First-principles data

Q: What does r²SCAN give for CuAg5 (Cm, No. 8)?
A: The copper electric field gradient (Vzz) is -0.23 ×10²¹ V/m², the asymmetry parameter η of the Cu EFG tensor is 0.25, the unsigned quadrupole coupling constant (QCC) of Cu is 1.22 MHz and the highest nuclear quadrupole resonance frequency of copper is 0.617 MHz.

Q: What does HSE06 give for Mg(VO)2(PO4)2 (C2/m, No. 12)?
A: The largest sphere-integrated V moment magnitude is 0.72 μB and the largest sphere-integrated O moment magnitude is 0.10 μB.

Q: What does r²SCAN give for Sc3W8N16(0001) (R-3m, No. 166)?
A: The γ_surf is 1.3 J/m^2.

Q: What does r2SCAN with HSE06 band edges give for antisite Zn on the Si sublattice (Zn_Si) in Cu2ZnSiSe4 (copper zinc silicon selenide) (Pmn2_1, No. 31) (remark: further charges may be stable)?
A: The unpaired electron count at charge 0 is 0.00, the unpaired electron count at charge -1 is 1 and the unpaired electron count at charge -2 is 0.00.

Task: estimate the r²SCAN result for MoRuSi (Pnma, No. 62).
Answer: (ρλ)_max (worst transport axis) 28.8 ×10⁻¹⁶ Ω m²

Q: What does r2SCAN+rVV10 with HSE06 band edges give for Bi2Al4O9(010) [Pbam] covered by magnesium silicide (110) [Fm-3m]?
A: The barrier height for holes going from Mg2Si to Bi2Al4O9 is 3.24 eV and the barrier height for electrons going from Bi2Al4O9 to Mg2Si is -0.0782 eV.

Task: estimate the r2SCAN+rVV10 result for NaSn2SbCl8 (P2/m).
Answer: hole mass mh at 4 degrees from [10−1] 0.44 mₑ, b-axis hole mass mh,b 0.86 mₑ and hole mass mh at 7 degrees from [101] 0.92 mₑ

Q: What does PBEsol give for Sc2TiNb2In (P4/mmm, No. 123)?
A: The crystallographic density Dx is 6.11 g cm⁻³, the energy relative to the most stable decomposition products is 112 meV per atom and the density of states at the Fermi level is 0.89 per eV per atom.

Task: estimate the r²SCAN result for Mg4Ag5Ga2 (C2/m, No. 12).
Answer: bare conduction-electron plasma energy Ep 6.18 eV, minimum Drude plasma frequency over polarization directions 5.95 eV, lowest plasmon excitation energy 10.15 eV, −ε′/ε″ (633 nm) 0.69, solar energy absorption of an opaque layer 24 % and visible light transmittance of a 10 nm film 19 %

Q: What does r2SCAN+rVV10 give for RbZnInBr4 (P21/m)?
A: The unsigned quadrupole coupling constant (QCC) of Zn is 3.12 MHz, the highest nuclear quadrupole resonance frequency of zinc is 0.826 MHz, the indium electric field gradient (Vzz) is -1.22 ×10²¹ V/m², the asymmetry parameter η of the In EFG tensor is 0.19, the unsigned quadrupole coupling constant (QCC) of In is 22.8 MHz and the highest nuclear quadrupole resonance frequency of indium is 3.78 MHz.

Q: What does r²SCAN give for Ca2AgAu2Zn (Ibam, No. 72)?
A: The interband contribution to ε2 at 3 eV is 5.0 and the interband contribution to ε2 at 5 eV is 4.8.

Q: What does r²SCAN give for TiPd2Zn2In (P-3m1, No. 164)?
A: The titanium electric field gradient (Vzz) is -3.47 ×10²¹ V/m², the asymmetry parameter η of the Ti EFG tensor is 0.03, the unsigned quadrupole coupling constant (QCC) of Ti is 20.7 MHz, the highest nuclear quadrupole resonance frequency of titanium is 4.44 MHz, the palladium electric field gradient (Vzz) is 4.84 ×10²¹ V/m² and the asymmetry parameter η of the Pd EFG tensor is 0.02.

Q: What does r²SCAN give for Ga2AlBN4 (P-42m, No. 111)?
A: The hole eff. mass (directional harmonic avg.) is 0.603 mₑ.

Task: estimate the r²SCAN result for ZnBe3Se4 (P-43m, No. 215).
Answer: refractive index 2.403

Task: estimate the r²SCAN result for LaPtPd2Ga2 (Cmmm, No. 65) ((010) biaxial strain, ε = -3.6%).
Answer: DOS within ~0.2 eV of EF 0.514 states/eV per atom, strain-induced change in total energy 41.12 meV per atom and mean in-plane stress σ∥ (positive = tensile) -10.27 GPa

Task: estimate the r2SCAN+rVV10 result for Bi3Se4(0001) (R-3m, No. 166).
Answer: γ_surf 0.2 J/m^2

Q: What does HSE06+SOC give for holes in C4H7InO5 (Cmcm, No. 63)?
A: The thermopower at 900 K for a doping level of 1e+18 cm⁻³ is 753 μV K⁻¹, the thermopower at 900 K for a doping level of 1e+19 cm⁻³ is 555 μV K⁻¹, the thermopower at 900 K for a doping level of 1e+20 cm⁻³ is 357 μV K⁻¹ and the thermopower at 900 K for a doping level of 1e+21 cm⁻³ is 162 μV K⁻¹.

Task: estimate the r2SCAN+rVV10 result for amorphous Hf31Zr29La21Ti19 oxide (remark: a learned potential made the glass).
Answer: minimum thermal conductivity at 300 K (Cahill-Pohl model) 0.94 W/m-K, high-temperature amorphous limit of thermal conductivity (Cahill–Pohl) 1.1 W/m-K, longitudinal wave velocity 5.21 km/s and S-wave velocity 2.67 km/s

Task: estimate the r²SCAN result for MnCu4Au (F-43m, No. 216).
Answer: Mn-site μ_spin magnitude (incl. SOC) 4.22 μB

Q: What does r2SCAN+rVV10 give for C2H6MgO6 (magnesium formate dihydrate) (Pbca, No. 61)?
A: The energy above hull (E_hull) is 76 meV per atom, the cohesion energy is 4.54 eV/atom and the crystallographic density Dx is 1.92 g cm⁻³.

Q: What does r2SCAN+rVV10 with HSE06 band edges give for Li replacing Cd (Li_Cd) in RbCdCl3 (rubidium cadmium chloride) (Pnma, No. 62) (under the most favorable growth conditions for the defect)?
A: The defect formation energy E^f for a mid-gap Fermi level is 0.32 eV.

Q: What does HSE06+SOC give for n-type carriers in SrAgAsO4 (Cmcm, No. 63)?
A: The thermopower at 900 K for a doping level of 1e+18 cm⁻³ is -515 μV K⁻¹, the thermopower at 900 K for a doping level of 1e+19 cm⁻³ is -319 μV K⁻¹ and the thermopower at 900 K for a doping level of 1e+20 cm⁻³ is -141 μV K⁻¹.

Q: What does r2SCAN+SOC give for InBO3 (indium borate) (Pnma, No. 62)?
A: The r2SCAN-calculated gap including spin-orbit effects is 3.36 eV.
In experiments on InBO3 (R-3c), the band gap is 5.4 eV (powder).

Q: What does r2SCAN with HSE06 band edges give for a Si monovacancy (V_Si) in BaSi2P2 (P4_2mc, No. 105) (reduced coordinates (0.17, 0.5, 0.61), position 4e) (remark: further charges may be stable)?
A: The ZPL of the conduction-band-to-defect transition (initial charge state +1) is 0.88 eV, the relaxation energy for electron capture in charge state +1 is 0.33 eV, the mean phonon energy of the q → q − 1 electron-capture transition with q = +1 is 26 meV, the classical barrier height Eb for radiationless electron capture at defect charge +1 is 0.22 eV, the vertical emission energy for radiative electron capture by the +1 state is 0.54 eV and the full width at half maximum of the emission band at 300 K for electron capture at charge +1 is 0.32 eV.